Simulation summary

- fluorite-type stannic oxide: DFT (PBEsol) shear modulus (Hill average) 63.06 GPa, Young's modulus (Hill average) 171.9 GPa, energy relative to the rutile structure 219.9 meV/atom, Poisson's ratio (Hill average) 0.363, density of states within about 0.2 eV of the Fermi level 0.010 states/eV per atom [measured: SnO2 (P42/mnm): shear modulus 101.7 GPa, Young's modulus 262 GPa (single crystal, Voigt-Reuss-Hill average of ultrasonic elastic constants); SnO2 (rutile, P42/mnm): Poisson's ratio 0.294 (298 K, Hill average from single-crystal constants, ultrasonic pulse)]
- cubic Al4N3P (space group P-43m): PET-OMAD-S (machine-learned potential) shear modulus (Hill average) 72.19 GPa, Young's modulus (Hill average) 187.9 GPa, elastic constant C11 217.3 GPa, elastic constant C12 127.7 GPa, elastic constant C44 99.40 GPa, Poisson's ratio (Hill average) 0.301
- monoclinic Ag2KCs3Sb2 (space group Pm): DFT (PBE) shear modulus (Hill average) 5.47 GPa, Young's modulus (Hill average) 14.49 GPa, Poisson's ratio (Hill average) 0.325, longitudinal speed of sound in a polycrystal 2.178 km/s, transverse speed of sound in a polycrystal 1.109 km/s
- cubic zinc telluride: DFT-LDA shear modulus (Hill average) 26.29 GPa, Young's modulus (Hill average) 68.11 GPa, elastic constant C11 78.32 GPa, elastic constant C12 44.13 GPa, elastic constant C44 35.07 GPa, highest zone-centre vibration of the computed cell 189.7 cm⁻¹ [measured: shear modulus 23.5 GPa, Young's modulus 60 GPa (polycrystal, 298 K), C11 71.3 GPa (cubic), C12 40.9 GPa (cubic), C44 31.2 GPa (cubic)]
- tetragonal WTaZr2N2 (space group P4mm): PET-OMat-S (machine-learned potential) shear modulus (Hill average) 55.78 GPa, Young's modulus (Hill average) 147.2 GPa, elastic constant C11 305.6 GPa, elastic constant C12 178.7 GPa, elastic constant C13 100.5 GPa, elastic constant C33 108.1 GPa
- GaAlP2 (space group I-42d): PET-OMAD-S (machine-learned potential) shear modulus (Hill average) 43.76 GPa, Young's modulus (Hill average) 111.2 GPa, elastic constant C11 119.9 GPa, elastic constant C12 60.76 GPa, elastic constant C13 61.05 GPa, elastic constant C33 119.9 GPa
- hexagonal ZrNb3N4 (space group P-6m2): SevenNet-0 (machine-learned potential) shear modulus (Hill average) 96.31 GPa, Young's modulus (Hill average) 261.5 GPa, elastic constant C11 389.0 GPa, elastic constant C12 248.6 GPa, elastic constant C13 250.2 GPa, elastic constant C33 490.2 GPa
- zinc blende boron arsenide: DFT (PBEsol) shear modulus (Hill average) 128.1 GPa, Young's modulus (Hill average) 294.9 GPa, elastic constant C11 277.1 GPa, elastic constant C12 72.85 GPa, elastic constant C44 148.9 GPa [measured: shear modulus 128 GPa (zincblende, single crystal, averaged), Young's modulus 388 GPa (cubic, single crystal), C11 291 GPa (single crystal, 295 K, picosecond interferometry), C12 79.5 GPa (zinc blende, single crystal, from C11 and literature bulk modulus), C44 149 GPa (zinc blende, single crystal, 300 K, picosecond ultrasonics with literature bulk modulus)]
- tetragonal HgZnS2 (space group P-4m2): DFT (PBEsol) shear modulus (Hill average) 23.34 GPa, Young's modulus (Hill average) 62.93 GPa, highest zone-centre vibration of the computed cell 299.0 cm⁻¹, energy of mixing from ZnS and HgS in the F-43m structure 18.27 meV/atom, Poisson's ratio (Hill average) 0.348, longitudinal speed of sound in a polycrystal 4.024 km/s
- hexagonal SnRbAs (space group P6_3mc): PET-MAD-S 1.6 (machine-learned potential) shear modulus (Hill average) 15.42 GPa, Young's modulus (Hill average) 38.69 GPa, elastic constant C11 45.81 GPa, elastic constant C12 17.66 GPa, elastic constant C13 15.99 GPa, elastic constant C33 45.11 GPa
- AlN (space group F-43m): DFT (PBEsol) shear modulus (Hill average) 119.0 GPa, Young's modulus (Hill average) 298.4 GPa, elastic constant C11 287.4 GPa, elastic constant C12 158.5 GPa, elastic constant C44 179.3 GPa, highest zone-centre vibration of the computed cell 705.0 cm⁻¹ [measured: AlN (P63mc): shear modulus 130 GPa (polycrystal, ultrasonic), Young's modulus 330 GPa (substrate ceramic)]
- cubic disodium oxide (Na2O) (space group Fm-3m): DFT (PBE) shear modulus (Hill average) 30.44 GPa, Young's modulus (Hill average) 74.61 GPa, elastic constant C11 102.8 GPa, elastic constant C12 16.57 GPa, elastic constant C44 24.03 GPa